Computed values

r²SCAN+rVV10 gives Tl2HfBr5Cl in I4mm a distance to the next valence band of 0.00 eV.
a hydrogen-like model (on r²SCAN's band mass) gives a Li interstitial defect in ScGa7N8 in Cm (remark: a hydrogen-like estimate) a defect's donor level, below the conduction-band bottom of 0.03 eV and a defect's deepest level, from the nearer band edge of 0.03 eV.
DFT-r2SCAN predicts that Fe2OsAl in Imma has a largest atomic moment of 2.99 μB, a magnetisation of 1.32 T, a size of the spin polarisation at Fermi level of 22 % and a lead of parallel spins over the best other order of 34 meV per magnetic atom.
r²SCAN+rVV10 gives Eu4Sb2O in I4/mmm a quadrupole coupling size (O) of 2.43 MHz and a highest NQR line (O) of 0.730 MHz.
r²SCAN+rVV10 gives LaSnTe in I4/mmm an electrons per atom (filled shells, La 5d) of 2.0, an electrons per atom (filled shells, La 4f) of 0.2, a band centre from the Fermi level (filled shells, La 4f) of -1.45 eV, an electrons per atom (filled shells, Sn 5s) of 1.5, a band centre from the Fermi level (filled shells, Sn 5s) of -6.77 eV and an electrons per atom (filled shells, Sn 5p) of 2.6.
r²SCAN+rVV10 predicts that Fm-3m barium selenide (100) with a Fm-3m barium fluoride (110) overlayer has a work of separation of 0.389 J/m², a shortest distance across of 2.79 Å and an interface dipole of -1.10 eV.
DFT-r2SCAN gives Sr4Zn2GaSi5 in P-6m2 a mean Bader charge (Sr) of 1.37 e, a mean Bader charge (Zn) of -0.32 e, a mean Bader charge (Ga) of -0.43 e and a mean Bader charge (Si) of -0.88 e.
DFT-r2SCAN gives ScNiGa2 on an aluminum nitride (000-1) substrate an interface energy of 1.41 J/m².
r²SCAN + SOC gives holes in In4Se3S in P6_3mc (remark: The undoped crystal's own electrons and holes change the coefficient by 10 μV/K or more up to 10¹⁸ per cm³ at 900 K, and the second set's often at heavier doping and lower temperature too. Those values hang on the gap, and on giving electrons and holes the same relaxation time. r2SCAN usually makes a gap too narrow. HSE06 gives these bands a gap of 1.25 eV) a Seebeck coefficient at 300 K (doping 1e+18 per cm³) of 459 μV/K and a Seebeck coefficient at 300 K (doping 1e+19 per cm³) of 268 μV/K.
DFT-r2SCAN gives La6Co3Ga in P2_1/m a calculated band gap of 0.00 eV.
r²SCAN+rVV10 predicts that platinum disulfide in P6_3mc has an electron mass (in the ab plane) of 0.33 m_e and an electron mass (along c) of 0.41 m_e.
DFT-HSE06 predicts that Mg4CdHgS6 in P2/m has a calculated band gap of 1.59 eV.
DFT-PBEsol gives MgPdTe in F-43m (temperature: 300) a share of the heat-carrying phonons' scattering that is by four-phonon collisions at 300 K by the Boltzmann equation in PBEsol of 13.9 % and a free path beyond which half of the heat is carried at 300 K by the Boltzmann equation in PBEsol of 37.6 nm.
DFT-r2SCAN predicts that Fe2AlS4 in Fd-3m has a density of 3.48 g/cm³, an energy above competing phases of 75 meV/atom, a cohesive energy of 4.27 eV/atom and a states at Fermi level of 0.66 per eV per atom.
DFT-r2SCAN gives the 119Sn Mössbauer spectrum of SrIrPdGaSn in P4/nmm an isomer shift against CaSnO3 or SnO2 (Sn) of 1.90 mm/s, a quadrupole splitting (Sn) of 0.93 mm/s, a field gradient Vzz (Sn) of -11.3 ×10²¹ V/m² and a field gradient's asymmetry (Sn) of 0.00.
r²SCAN+rVV10 gives Gd5Bi3 in P63/mcm a shear modulus of 30 GPa and a Young's modulus of 77 GPa.
DFT-r2SCAN gives the (40-1) surface of MnNb2Se4 in C2/m (ending in half a plane of Se over half a plane of Mn, half a plane of Nb, half a plane of Se, half a plane of Se, half a plane of Nb, Se, half a plane of Mn, half a plane of Se and Nb) a surface energy of 0.60 J/m².
r²SCAN+U predicts that NiCrO4·H2O in C2/c has a field gradient Vzz (Ni) of 4.45 ×10²¹ V/m², a field gradient's asymmetry (Ni) of 0.20, a quadrupole coupling size (Ni) of 17.4 MHz, a highest NQR line (Ni) of 8.77 MHz, a field gradient Vzz (Cr) of -1.76 ×10²¹ V/m² and a field gradient's asymmetry (Cr) of 0.51.
r²SCAN and r²SCAN+rVV10 predicts that arsenic trioxide in P2_1 (remark: signs depend on the cell's orientation) has an electrons' part of the Pockels coefficient (r22) of 0.22 pm/V, an electrons' part of the Pockels coefficient (r12) of 0.03 pm/V, an electrons' part of the Pockels coefficient (r32) of -0.04 pm/V, an electrons' part of the Pockels coefficient (r61) of 0.02 pm/V, an electrons' part of the Pockels coefficient (r52) of 0.09 pm/V and an electrons' part of the Pockels coefficient (r63) of 0.08 pm/V.
DFT-r2SCAN gives filled skutterudite LaFe4P12 a bulk modulus of 164 GPa. When it is measured, the bulk modulus is 150 GPa (powder, high-pressure synchrotron XRD).
HSE06 + SOC gives the interface of InAlAs (25% In) with indium phosphide on InP(001) an electron barrier from the first layer into the second of -0.509 eV, a hole barrier from the first layer into the second of 0.140 eV, a calculated first layer's gap of 1.753 eV and a calculated second layer's gap of 1.384 eV.
DFT-HSE06 gives KAu2AsS4 in I222 a calculated least direct gap of 1.68 eV, a calculated band gap with spin-orbit coupling of 1.65 eV and a calculated least direct gap with spin-orbit coupling of 1.65 eV.
DFT-r2SCAN gives MgAg2 in Cmcm a plasma frequency of 7.93 eV, a rms Fermi velocity of 12.1 ×10⁵ m/s, a resistivity times mean free path of 9.87 ×10⁻¹⁶ Ω m², a lowest plasma frequency of 7.53 eV, a highest plasma frequency of 8.41 eV and a resistivity times mean free path along best axis of 8.86 ×10⁻¹⁶ Ω m².
DFT-r2SCAN predicts that NiPd4ZnGa2 in P4/mmm has a spin polarisation at Fermi level of -15 %.
DFT-r2SCAN predicts that ScIn2S4 in Imma (temp. 300 K) (remark: metallic, and in good metals electrons carry most of the heat; the lattice part leaves out scattering by electrons, so may be too high) has an electronic thermal conductivity by Wiedemann Franz at 300 K of 4.5 W/(m K), a lattice thermal conductivity (a) of 1.8 W/(m K), a lattice thermal conductivity (b) of 1.4 W/(m K) and a lattice thermal conductivity (c) of 1.5 W/(m K).
r²SCAN+rVV10 gives In2Te in P-3m1 (remark: metallic, and in good metals electrons carry most of the heat) an electronic thermal conductivity by Wiedemann Franz at 300 K (r2SCAN) of 22 W/(m K), a bulk over shear modulus of 1.78, a longitudinal sound speed of 2.89 km/s, a transverse sound speed of 1.64 km/s, a mean sound speed of 1.82 km/s, a Debye temperature of 174 K and a minimum lattice thermal conductivity of 0.35 W/(m K).
r²SCAN+rVV10 shifted to the HSE06 gap gives Ca5GaBr5 in C2/m a refractive index at long wavelengths of 2.62, an electronic permittivity of 6.85, a refractive index at 589 nm of 2.56, a birefringence at long wavelengths of 0.112, a birefringence at 589 nm of 0.045 and an onset of direct absorption at 1 per μm of 1.21 eV.
r²SCAN+rVV10 predicts that Na2SiS3 in Cc has a density of 2.16 g/cm³ and a cohesive energy of 3.88 eV/atom.
DFT-r2SCAN gives NaGaGeO4 in I-4 a hole mass (in the ab plane) of 3.7 m_e and a hole mass (along c) of 3.3 m_e.
DFT-r2SCAN predicts that Sc8Ta in I4/mmm has a net magnetic moment of 0.00 μB per atom.
DFT-r2SCAN gives RhIrZnGa in F-43m a calculated band gap of 0.00 eV.
DFT-r2SCAN gives amorphous Ge26Sb21Se30Te23 (remark: a learned potential made the glass) a static dielectric constant of 24.927.